Ba2Ag5LaSe5S (space group Cm) by BEEF-vdW -> hole effective mass (harmonic mean over directions) 0.663 m₀
α-P3N5 (space group C2/c), Si replacing N, 8f site at (0.14, 0.36, 0.9), in equilibrium with the host's decomposition products by r²SCAN with HSE06 band edges -> formation energy E_f of the defect with charge +3 for a Fermi level at the top of the valence band 4.27 eV, formation energy E_f of the defect with charge +2 for a Fermi level at the top of the valence band 4.63 eV, formation energy E_f of the defect with charge +1 for a Fermi level at the top of the valence band 5.62 eV, formation energy E_f of the defect with charge 0 for a Fermi level at the top of the valence band 6.78 eV, formation energy E_f of the defect with charge -1 for a Fermi level at the top of the valence band 8.50 eV
CuAu-ordered CuAlSe2 (space group P-4m2) by r²SCAN, harmonic -> lowest zone-center optical phonon frequency from r2SCAN (imaginary modes shown as negative) 75 1/cm, highest q = 0 phonon frequency from the analytic part of the r2SCAN dynamical matrix 390 1/cm, r2SCAN frequency of the softest cell-doubling mode (imaginary shown as negative) 48 1/cm, most negative vibrational frequency with the r2SCAN meta-GGA (0 if all frequencies are real) 0 1/cm, highest r2SCAN phonon frequency 415 1/cm, mean vibrational frequency from the r²SCAN functional 186 1/cm
tetragonal Mg5 Pt4 Y9 (space group P4/mmm) by r2SCAN -> worst-axis ρ0λ 29.4 ×10⁻¹⁶ Ω m²
monoclinic Mo3 Ta2 V2 (space group C2/m) by r2SCAN -> elastic constant C46 -12.3 GPa
trigonal As1 Mg1 O6 Sb1 (space group P-31c), temperature: 300 K by r2SCAN -> median group speed of heat-carrying modes in the direction of poorest heat conduction 2.2 km/s, median lifetime of heat-carrying phonons along the direction of lowest thermal conductivity 13 ps
monoclinic Ca1 O2 (space group C2/c) by r2SCAN -> rigidity modulus 47.5 GPa, E-modulus 123 GPa, Poisson's ratio (μ) 0.29, mass density 3.15 g cm⁻³, modulus of hydrostatic compression 98.6 GPa, A^U 0.27; vs expt.: Ca1 O2 (I4/mmm): density 3.23 g/cm³
cubic In1 O1 Pb3 (space group Pm-3m) by r2SCAN -> frequency of the lowest Γ-point optical mode (negative values denote imaginary frequencies) -60.03 1/cm
tetragonal Cd2 Hg2 Te5 Zn1 (space group I-4m2) by B3PW91 -> computed minimum direct band gap 1.101 eV
CuPt-ordered Ga2AsP (space group R3m), P on As's site, in the growth that favours it most by r²SCAN with HSE06 band edges -> energy of defect formation with the Fermi level at the gap centre 0.12 eV
monoclinic Ag1 Ca1 Zn1 (space group C2/m) by r2SCAN -> Vzz at the Zn nucleus 2.70 ×10²¹ V/m², (Vxx − Vyy)/Vzz at the Zn site 0.18, unsigned quadrupole coupling constant (QCC) of Zn 7.97 MHz, position of the highest-frequency peak in the zinc NQR spectrum 2.38 MHz
rhombohedral Al4 Cu1 Ge2 La1 (space group R-3m) by PBEsol -> bulk modulus B 86 GPa
tetragonal Bi1 Ca8 Sb5 (space group I-4) by r²SCAN+rVV10 -> plasma frequency ωp 1.92 eV, root-mean-square Fermi velocity 2.42 ×10⁵ m/s, ρ·λ 37.1 ×10⁻¹⁶ Ω m², smallest principal plasma frequency 1.91 eV, highest plasma frequency ωp in any direction 1.92 eV, ρ0λ along the best axis 36.8 ×10⁻¹⁶ Ω m²
trigonal Ni2 Pd1(10-10) (space group P-3m1), t_film = 6.7 Å by HSE06 -> computed bandgap energy 0.0 eV
triclinic B4 Ca1 F2 O6 (space group P-1) by r2SCAN -> strongest infrared line wavenumber 1115 1/cm, integrated IR intensity (strongest peak) 2201 km/mol, total intensity of the IR-active modes 10499 km/mol, frequency of the highest polar LO mode 1529 1/cm
bixbyite Y2O3, Si replacing Y adjacent to F replacing O by PBE0 -> (2+/3+) level relative to the valence band maximum 0.85 eV, (0/2+) level relative to the valence band maximum 4.67 eV, (-/0) level relative to the valence band maximum 5.42 eV, (2-/-) level relative to the valence band maximum 5.72 eV
rhombohedral Ge2 Te3 (space group R-3m) by PBEsol -> lattice constant a 3.977 Å, cell parameter along the c axis 28.61 Å, mass density 6.713 g cm⁻³, average nearest-neighbor distance 2.824 Å, min. internuclear distance 2.794 Å
monoclinic In2 Pd3 Pt2 (space group C2/m) by r2SCAN -> absorptive part ε2 of the interband dielectric function averaged from 800 to 2500 nm 33
Na2CeMgS4 (space group P2/m) by r2SCAN -> energy spacing of the two uppermost valence bands 0.01 eV
Y3ScZn8 (space group R3m) by r2SCAN -> interband part of Im ε(ω) at a photon energy of 3 eV 9.3, interband part of Im ε(ω) at a photon energy of 5 eV 11
w-BAs, external pressure of 16 GPa by PBEsol -> static dielectric constant κ 10
CrHf2S4 (space group C2/m) by r2SCAN -> largest on-site spin moment (sphere-integrated) 3.43 Bohr magnetons
monoclinic Cu1 Mg2 O8 V2 (space group P21/c) by r²SCAN+U (remark: the magnetic order is undecided) -> net spin moment 0.1 Bohr magnetons per atom
monoclinic C4 O6 (space group P21/c), external pressure of 4 GPa by HSE06+D3(BJ) -> mean atomic volume 10 A^3/atom
cubic Cl6 Cs2 Pb1 (space group Fm-3m) by r²SCAN+rVV10 -> mean atomic volume 31 A^3/atom; vs expt.: volume 31.38 Å³/atom (diffraction)
monoclinic C13H21NO2S2 (space group P21) by r²SCAN+rVV10 -> hull distance 146 meV/atom, E_coh 4.44 eV atom⁻¹, mass density 1.38 g cm⁻³
orthorhombic Pb1 Ru2 Sn3 (space group Fmm2) by HSE06 -> mean atomic volume 20 A^3/atom
monoclinic Cu2 Se5 Sr2 Th1 (space group C2/m) by r²SCAN+rVV10 shifted to the HSE06 gap -> refractive index extrapolated to infinite wavelength 2.67, ε∞ 7.12, refractive index n (λ = 589 nm) 2.90, long-wavelength Δn 0.135, optical birefringence at 589 nm 0.144, lowest photon energy with direct absorption coefficient α_dir ≥ 1 μm⁻¹ 1.53 eV
tetragonal Fe2 Ir1 Rh1 (space group P4/mmm) by r2SCAN -> interband part of Im ε(ω) at a photon energy of 0.5 eV 43, interband part of Im ε(ω) at a photon energy of 0.75 eV 45, interband part of Im ε(ω) at a photon energy of 1 eV 54, interband part of Im ε(ω) at a photon energy of 1.25 eV 52, interband part of Im ε(ω) at a photon energy of 1.5 eV 43, interband part of Im ε(ω) at a photon energy of 2 eV 54
orthorhombic P2 Pd1 Rb2 (space group Cmcm) by r2SCAN -> static dielectric constant κ 11
cubic F6 Li1 Ta1 (space group Fm-3m) by LDA -> mean atomic volume 14 A^3/atom
RuN2 (space group Pnnm) by SevenNet-l3i5 (machine-learned potential) -> frequency of the lowest Γ-point optical mode (negative values denote imaginary frequencies) 105.9 1/cm